Cs₂Na₂ZrTe₄ (C222) | r2SCAN+rVV10 | principal EFG component Vzz at the Cs site: 4.31 ×10²¹ V/m² | η of the EFG at Cs: 0.66 | Cs quadrupolar coupling magnitude: 0.358 MHz | highest NQR transition frequency for Cs: 0.073 MHz | principal EFG component Vzz at the Zr site: -1.79 ×10²¹ V/m² | η of the EFG at Zr: 0.00
BaMg2Sn4 (Immm) | DFT (r2SCAN) | maximum ρλ over the transport axes: 39.1 ×10⁻¹⁶ Ω m²
CsRb2InAs2 (Ibam) | r2SCAN+rVV10 | formation energy per atom: -0.58 eV/atom
SnCdS₂ (P3̄m1) | RPA@r2SCAN | formation energy per atom: -0.56 eV/atom
RbNaZn₂P₂ (P3̄m1), manganese at the zinc position, in the growth that favours it most | r2SCAN with HSE06 band edges | formation energy at the VBM for charge state -1: 2.60 eV
perovskite potassium trifluorocuprate(II) (I4/mcm) | DFT (r2SCAN) | 11 component of the elastic stiffness tensor in Voigt notation: 89.0 GPa | 12 component of the elastic stiffness tensor in Voigt notation: 35.1 GPa | 13 component of the elastic stiffness tensor in Voigt notation: 46.9 GPa | 33 component of the elastic stiffness tensor in Voigt notation: 151 GPa | 44 component of the elastic stiffness tensor in Voigt notation: 30.4 GPa | 66 component of the elastic stiffness tensor in Voigt notation: 31.5 GPa
MnPd₉Zn₂ (P4/mmm) | DFT (r2SCAN) | rigidity modulus: 44.7 GPa | Young's modulus E: 123 GPa | Poisson ratio: 0.38 | ρ_calc: 10.8 g/cm³ | bulk modulus (K): 167 GPa | Ranganathan–Ostoja-Starzewski anisotropy index: 1.7
CuGa₃As₂Te₂ (P4̄m2), -0.5% biaxial strain in the (110) plane | DFT (r2SCAN) | frequency of the lowest Γ-point optical mode (negative values denote imaginary frequencies): 50.11 cm⁻¹
zinc monoxide (R3m) | DFT (r2SCAN) | volume: 11.9 Å³ per atom [experiment: ZnO (P63mc): volume = 11.90 Å³/atom (298 K, diffraction)]
enargite-type copper selenophosphate, oxygen at the selenium position, site 4b at 0.24 0.66 0.62, in the growth that favours it most | r2SCAN with HSE06 band edges | formation energy for EF in the middle of the band gap: 0.97 eV
Zr₃Mn (P4/mmm) | DFT (r2SCAN) | magnetization M: 0.00 μB per atom
ErRuGa₃ (Pm3̄m) | DFT (r2SCAN) | rigidity modulus: 66.1 GPa | Young's modulus E: 168 GPa | Poisson ratio: 0.28 | ρ_calc: 9.31 g/cm³ | bulk modulus (K): 125 GPa | Ranganathan–Ostoja-Starzewski anisotropy index: 0.56